Calculations on InSbSe2Te [R3m] with r²SCAN yield a B0 of 25 GPa.

With r2SCAN+rVV10, we obtain for As3Ba2F2Sr4 [I4/mmm] a partial DOS of Ba 5d states at EF per eV and Ba atom of 0.50, a partial DOS of Sr 4d states at EF per eV and Sr atom of 0.32, a partial DOS of As 4s states at EF per eV and As atom of 0.005, a partial DOS of As 4p states at EF per eV and As atom of 0.049 and a partial DOS of F 2p states at EF per eV and F atom of 0.020.

Calculations on YNbFe4 [F-43m] with r²SCAN yield a B0 of 118 GPa.

Calculations on Ag2Ga2ScSr [P-3m1] (ε_[0001] = +1.5%, uniaxial) with HSE06 yield a computed E_gap of 0.00 eV.

Calculations on ordered AlSe0.75S0.25 [P3m1] with r2SCAN+D3(BJ) yield an E_form of -0.86 eV/atom.

With HSE06, we obtain for AgMnInSe3 [P1] a highest spin moment of any atom of 4.517 μ_B.

Calculations on YRh2Ga2 [P4/nmm] with r²SCAN yield a L* of 79, a CIELAB red-green coordinate a* of 0.00, a b* coordinate in CIELAB colour space of -1 and a C*ab of 1.

Calculations on aluminum monotelluride (AlTe) [P6_3/mmc] with LDA yield a density of states N(E) averaged over approximately EF ± 0.4 eV of 0.320 states/eV per atom.

Calculations on C2SrTi2 [I4/mmm] with HSE06 yield a V/N of 16.7 Å3/atom.

Calculations on Pb2Si2GeC3 [Amm2] with r²SCAN yield a mean bond length at the C site for 4-fold coordination of 2.122 Å.

With r²SCAN, we obtain for K3O2Pd [Pnnm] a V/N of 22.2 Å3/atom.

With LDA, we obtain for Co6N [P-31m] a density of states N(E) averaged over approximately EF ± 0.2 eV of 1.276 states/eV per atom, a spin polarization around the Fermi energy of -50.30 % and a highest spin moment of any atom of 1.126 μ_B.

With r2SCAN+U+rVV10, we obtain for Cl8KMn2Rb3 [P-3m1] a computed minimum direct band gap of 4.49 eV.

Calculations on InSnSb [P63mc] with PET-OMAD-S (machine-learned potential) yield a frequency of the lowest Γ-point optical mode (negative values denote imaginary frequencies) of 48.99 1/cm.

Calculations on CaGaP [P4/nmm] with SevenNet-l3i5 (machine-learned potential) yield a frequency of the lowest Γ-point optical mode (negative values denote imaginary frequencies) of 43.55 1/cm.

With r2SCAN+D3(BJ), we obtain for a nanosheet of 1T-titanium ditelluride [P-3m1] (1L) an E_form of -0.72 eV/atom.

Calculations on InRuSc3 [Fmmm] with r²SCAN yield a partial DOS of Sc 3d states at EF per eV and Sc atom of 0.65, a partial DOS of Ru 4d states at EF per eV and Ru atom of 0.18, a partial DOS of In 5s states at EF per eV and In atom of 0.028 and a partial DOS of In 5p states at EF per eV and In atom of 0.28.

With r²SCAN, we obtain for IrPdSi4Y2 [Amm2] an ε′(633 nm) of 0.91 and an imaginary part of the dielectric function at 633 nm of 13.

With r2SCAN+rVV10 with HSE06 band edges, we obtain for 1L-MoSeS/1L-PtSSe a conduction band offset of the top layer with respect to the bottom layer of -0.425 eV.

With r²SCAN, we obtain for CeSiO4 [I41/amd] an rms atomic displacement of cerium per Cartesian direction at 0 K of 0.030 Å, an rms atomic displacement of silicon per Cartesian direction at 0 K of 0.040 Å and an rms atomic displacement of oxygen per Cartesian direction at 0 K of 0.058 Å.

Experimentally, C12H8Br2O (Ccc2) has a volume of 12.74 Å³/atom (293 K, diffraction). Calculations on C12H8Br2O [Ccc2] with r2SCAN+rVV10 yield a V/N of 11.8 Å3/atom.

With r²SCAN, we obtain for Ir5Ti3 [Cmmm] a density of states at the Fermi energy of 0.46 per eV per atom.

Calculations on a (010)-oriented GeRb2Zn surface [Cmcm] (19.6 Å thick) with PBEsol yield a γ_surf of 0.43 J/m^2.

With PBEsol, we obtain for CaSnN2 [I-42d] (remark: doubtful) an ε(0) of 14.3.

With HSE06, we obtain for Se 3d5/2 in 3R-molybdenum diselenide a binding energy relative to the valence band maximum of 53.26 eV.

Calculations on As3GeS2Sc6 [C2/m] with r²SCAN yield a density of states at the Fermi energy of 0.21 per eV per atom.

Calculations on a (10-10)-oriented Al2NTi6 surface [P-3m1] (TiAl termination above 2 Ti) with r²SCAN yield a WF of 4.25 eV.

Calculations on Sr5Mn4O10(CO3) [Pm] with r2SCAN+U yield a computed E_gap of 2.04 eV.

With r2SCAN+rVV10, we obtain for Br6Fr2Pu [P-3m1] a V/N of 37.1 Å3/atom.

Calculations on cotunnite hafnium dioxide [Pnma] with r²SCAN yield a percent a-axis strain at 1% volumetric strain of 0.22, a percentage b-axis strain at 1% volumetric strain of 0.45 and a percentage change in lattice constant c for a volume change of 1% of 0.33.

Calculations on Ca3O12Si3Ti2 [Ia-3d] with HSE06 yield a size of the largest magnetic moment inside any titanium atomic sphere of 0.72 μ_B.

With HSE06, we obtain for Se3Te4Zn7 [R3m] a V/N of 26.5 Å3/atom.